Calculated properties

## rhombohedral YInSe3 in R3m
r2SCAN+rVV10 results
intralayer electron effective mass: 0.21 m0
electron DOS mass mde: 0.20 m0
effective density of states at the conduction band edge at 300 K: 2.3e+18 per cm³
E_CB2 − E_CB1: 2.44 eV
hole effective mass mp*: 1.0 m0
hole DOS mass mdh: 2.3 m0

## hexagonal FeInO3
r2SCAN+U, at 300 K with vibrations results
r2SCAN+U volume at 300 K including vibrational effects: 11.93 Å^3/atom
experimental value: volume 11.67 Å³/atom (296 K, diffraction)

## melt-quenched amorphous Al2HfO5, substitutional F impurity at the O site (F_O), mean over sites
HSE06 hybrid DFT results
remark: this method missed its lab check; a learned potential made the glass; only 3 of 6 sites gave a value
vertical charge transition level above the VBM, charge 0 to +1: 2.99 eV
E_CBM − ε_vert(0→+1): 2.72 eV

## Sr2ZnBiP in P21/m, O on Bi's site, in the growth that favours it most
r2SCAN+rVV10 with HSE06 band edges results
energy of formation for net charge +1 with the electron chemical potential at the VBM: 2.87 eV
energy of formation for net charge -1 with the electron chemical potential at the VBM: 3.37 eV
energy of formation for net charge -2 with the electron chemical potential at the VBM: 3.91 eV
energy of formation for net charge -3 with the electron chemical potential at the VBM: 4.85 eV